First-principles data

| crystal | symmetry | theory | modulus of rigidity [GPa] | elastic modulus [GPa] | Poisson coefficient | density [g/cm^3] | bulk modulus [GPa] | elastic anisotropy index Aᵁ | lab value |
|---|---|---|---|---|---|---|---|---|---|
| hexagonal ZnTe (zinc telluride) | P6422 | r²SCAN+rVV10 | 31.4 | 79.6 | 0.27 | 6.29 | 57.1 | 0.03 | ZnTe (F-43m): shear modulus 23.5 GPa, Poisson's ratio 0.3 (isotropic average of measured elastic constants), bulk modulus 50 GPa; ZnTe (zincblende, F-43m): Young's modulus 64 GPa (isotropic polycrystal average), density 5.639 g/cm³ |
| tetragonal Ni4Rh | I4/m | r2SCAN meta-GGA | 104 | 270 | 0.30 | 9.92 | 225 | 0.70 | - |
| monoclinic Pb2O3 (lead sesquioxide) | P21/c | r2SCAN meta-GGA | 37.1 | 96.0 | 0.29 | 9.82 | 77.0 | 0.45 | density 10.05 g/cm³ (monoclinic) |
| tetragonal La2Mo2O7 | I41/a | r²SCAN+U | 80.5 | 211 | 0.31 | 6.44 | 183 | 0.02 | - |